Calculations on Fr2CuAgTiTe4 (C222) with DFT (r2SCAN) yield a mean high-frequency relative permittivity of 6.145 and a long-wavelength index of refraction (isotropic average) of 2.479.
Calculations on SrTiO3 (Pnma) (on the lattice of CaTiO3) with DFT-PBEsol yield a mean high-frequency relative permittivity of 6.232 and a long-wavelength index of refraction (isotropic average) of 2.496. When unstrained SrTiO3 (cubic, Pm-3m) is measured, the refractive index is 2.41 (298 K). When unstrained SrTiO3 (perovskite, Pm-3m) is measured, the electronic permittivity is 5.2.
With r2SCAN+D3(BJ)-ATM, we obtain for ordered ZnS0.8Te0.2 (I-4) a mean high-frequency relative permittivity of 5.983, a long-wavelength index of refraction (isotropic average) of 2.446 and a double refraction (ne − no) of -0.006.
With r2SCAN+D3(BJ)-ATM, we obtain for Sr4Sb2O (I4mm) a mean high-frequency relative permittivity of 7.157 and a long-wavelength index of refraction (isotropic average) of 2.675.
With DFT-PBEsol, we obtain for LiI (P63/mmc) a mean high-frequency relative permittivity of 3.510, a long-wavelength index of refraction (isotropic average) of 1.874 and a double refraction (ne − no) of 0.129. Measurements on LiI (Fm-3m) find a refractive index of 1.955 (at 589 nm, 298 K). Measurements on LiI (phase not stated) find an electronic permittivity of 3.8 (square of refractive index).
With DFT (r2SCAN), we obtain for ordered Mg0.4Cd0.6Se0.6S0.4 (Cm) a mean high-frequency relative permittivity of 5.134 and a long-wavelength index of refraction (isotropic average) of 2.266.
Calculations on Cu2CdSiSe2Te2 (C2) with DFT (r2SCAN) (remark: doubtful) yield a mean high-frequency relative permittivity of 9.678 and a long-wavelength index of refraction (isotropic average) of 3.111.
Calculations on CsSrCO3F (P-6m2) (ε_biax = +1.5% in the (11-20) plane) with GAM yield a mean high-frequency relative permittivity of 2.480 and a long-wavelength index of refraction (isotropic average) of 1.575.
With DFT (r2SCAN), we obtain for MgHfF6 (R-3) a mean high-frequency relative permittivity of 1.931, a long-wavelength index of refraction (isotropic average) of 1.389 and a double refraction (ne − no) of 0.000.
With DFT-PBEsol, we obtain for CdSiP2 chalcopyrite (+2.4% [110] uniaxial strain) (remark: doubtful) a mean high-frequency relative permittivity of 11.13 and a long-wavelength index of refraction (isotropic average) of 3.337. Experiment gives unstrained CdSiP2 (I-42d) a refractive index of 3.16 (at 1067 nm, in the basal plane, quoted index for the OPO signal beam).